Simulation summary

ErNi2Ge2 (space group #139) / phonons alone in r2SCAN, at 300 K / r2SCAN electron mean free path at 300 K: 5.7 nm
SrAuAg (space group P-1) / AM05 / density of states within about 0.4 eV of the Fermi energy: 0.352 states/eV per atom
CuAg2Zn5 (space group I4/mmm) / r2SCAN meta-GGA / ΔE_f: -0.04 eV per atom
Ba2CoIr (space group #160) / r2SCAN+rVV10 / free-carrier plasma frequency: 2.24 eV / root-mean-square Fermi velocity: 3.58 ×10⁵ m/s / ρ_0λ product: 39.2 ×10⁻¹⁶ Ω m² / smallest principal plasma frequency: 1.90 eV / maximum plasma frequency: 2.39 eV / resistivity–mean free path product along the best axis: 33.6 ×10⁻¹⁶ Ω m²
CuIn2 (space group Fm-3m) / r2SCAN meta-GGA / ratio of absorption cross-section to particle volume for a small sphere suspended in water at wavelengths of 400 to 700 nm: 7.2 μm²/μm³ / ratio of absorption cross-section to particle volume for a small sphere suspended in water at wavelengths of 700 to 1350 nm: 4.1 μm²/μm³
Cs2NaAl3F12 (space group #166), (01-12) facet, terminated by half a plane of F over F, from the bulk band edges / HSE06 hybrid DFT / surface electron affinity χ: 0.86 eV
PbMnVCl6 (space group #163) / r2SCAN+U+rVV10 / magnitude of the Mn spin magnetic moment with spin-orbit coupling: 4.49 Bohr magnetons / magnitude of the V spin magnetic moment with spin-orbit coupling: 2.48 Bohr magnetons
rock salt indium monoselenide, +3% strain along [001], no Poisson relaxation / PET-OMAD-S (machine-learned potential) / lowest zone-centre optic mode frequency (negative when imaginary): 60.22 cm⁻¹
Bi3FeO6 (space group #36), (010) facet, terminated by 2 O over O, from the bulk band edges / HSE06 hybrid DFT / surface electron affinity χ: 3.44 eV
In2AlN3 (space group #156), (0001) plane strained biaxially by -1% / PET-MAD-S 1.6 (machine-learned potential) / average lattice thermal conductivity at 300 K: 60.12 W/(m·K) / lattice thermal conductivity κ_⊥ (normal to c) at 300 K: 66.40 W/(m·K) / phonon thermal conductivity along the c-axis at 300 K: 47.56 W/(m·K) / isotopically pure lattice thermal conductivity κ_pure at 300 K, averaged over x, y and z: 60.55 W/(m·K)
LaCuSe2 (space group P21/c), F on Se's site, site 4e at 0.09 0.72 0.5 / HSE06 hybrid DFT / E(1+/0) - E_VBM: 1.71 eV / E_CBM - E(1+/0): 0.02 eV
La4NCl5 (space group #12), (401) facet / r2SCAN+rVV10 / surface energy: 0.41 J/m^2
CrMn6GaN2 (space group #123) / r2SCAN meta-GGA / free-carrier plasma frequency: 3.10 eV / root-mean-square Fermi velocity: 3.88 ×10⁵ m/s / ρ_0λ product: 21.8 ×10⁻¹⁶ Ω m² / smallest principal plasma frequency: 2.54 eV / maximum plasma frequency: 3.35 eV / resistivity–mean free path product along the best axis: 18.7 ×10⁻¹⁶ Ω m²
Sr2Mg (space group P4/mmm) / r2SCAN meta-GGA / spectral reflectance R(λ) at 450 nm: 58 % / spectral reflectance R(λ) at 550 nm: 46 % / spectral reflectance R(λ) at 633 nm: 65 % / spectral reflectance R(λ) at 650 nm: 69 %
stannite-type copper cobalt tin selenide / r2SCAN shifted to the HSE06 gap / long-wavelength index of refraction: 3.38 / ε_∞: 11.4 / index of refraction n for 589 nm light: 3.13 / birefringence in the long-wavelength limit: 0.153 / birefringence at 589 nm: 0.235 / threshold energy for direct absorption of 1 per micrometer: 1.09 eV
La2PdPt3P4 (space group #115) / r2SCAN meta-GGA / free-carrier plasma energy without interband screening: 3.79 eV / lowest of the three principal unscreened plasma energies: 2.81 eV / energy of the lowest plasmon mode: 16.91 eV / α_s (opaque sample): 49 % / visible light transmission (VLT) through a 10 nm film: 33 % / spectral width of the indefinite-permittivity range: 0.00 eV
HfO2 (space group Pbcn) / r2SCAN meta-GGA / hole mass along the b-axis: 2.8 m0 / m_h* along a: 3.1 m0 / m_h* along c: 3.7 m0
ScPdCuAl (space group #216) / r2SCAN meta-GGA / shortest Pd–Al distance: 2.71 Å / shortest Sc–Cu distance: 2.71 Å / shortest Sc–Pd distance: 2.71 Å
NaCl-type scandium arsenide / r2SCAN meta-GGA / bulk elastic modulus: 92 GPa
Li15Pd4 (space group I-43d), dilute Au solute / r2SCAN meta-GGA (remark: it replaces Pd; with a chemical potential of -1.1 eV for the replaced atom) / solution enthalpy referenced to the pure solute element: -1.59 eV
Sr2Al3Ge4 (space group #64) / r2SCAN meta-GGA / Re(ε) at 633 nm: 2.1 / ε_2 at 633 nm: 32
BaAu3 (space group #166) / r2SCAN meta-GGA / L* value: 75 / a*: 6 / b*: 7 / CIELAB chroma: 9
Al2C (space group R-3m) / r2SCAN+D4 / theoretical density: 3.00 g/cm³ / D(E_F): 0.243 per eV per atom
SnSe/GaSe bilayer / r2SCAN+rVV10 with HSE06 band edges / conduction-band offset (SnSe minus GaSe): 0.188 eV
MnAl2I2Cl6 (space group #12) / r2SCAN+U+rVV10 / electron density-of-states effective mass: 13 m0 / effective density of states for electrons at T = 300 K: 1.2e+21 per cm³ / energy of the next same-spin conduction band above the lowest conduction band: 0.12 eV / valence-band hole effective mass: 16 m0 / valence-band density-of-states effective mass: 11 m0 / valence band effective density of states N_v at 300 K: 8.8e+20 per cm³
cubic ScPdSb (100) on a tetragonal Sr3Ti2O7 (001) substrate / r2SCAN+rVV10 with HSE06 band edges / valence-band offset (ScPdSb minus Sr3Ti2O7): 2.57 eV / conduction-band offset (ScPdSb minus Sr3Ti2O7): -0.479 eV
KSrLa3Te10 (space group #107), (116) facet / r2SCAN+rVV10 / surface energy: 0.49 J/m^2
ceria (CeO2), (111) plane strained biaxially by +1.5% / GGA-PBEsol (remark: without LO-TO splitting) / highest Γ-point phonon frequency: 427 cm⁻¹ [lab value: unstrained CeO2 (fluorite, Fm-3m): highest zone-centre phonon 465 cm⁻¹]
AgZnF3 (space group #148) / r2SCAN meta-GGA / elastic stiffness constant C15: 4.0 GPa
Ca5LaIn6 (space group #65) / r2SCAN meta-GGA / G-modulus: 22.3 GPa / Young's modulus: 56.5 GPa / Poisson's ratio: 0.27 / theoretical density: 4.94 g/cm³ / B: 40.3 GPa / universal anisotropy index A^U: 2.9
Sc3S2 (space group R-3m), +2.4% uniaxial strain along [0001], other dimensions held / GGA-PBEsol / ρ(300 K): 91.8 uOhm cm
Sc2PtSn (space group #11) / r2SCAN meta-GGA / computed band gap: 0.00 eV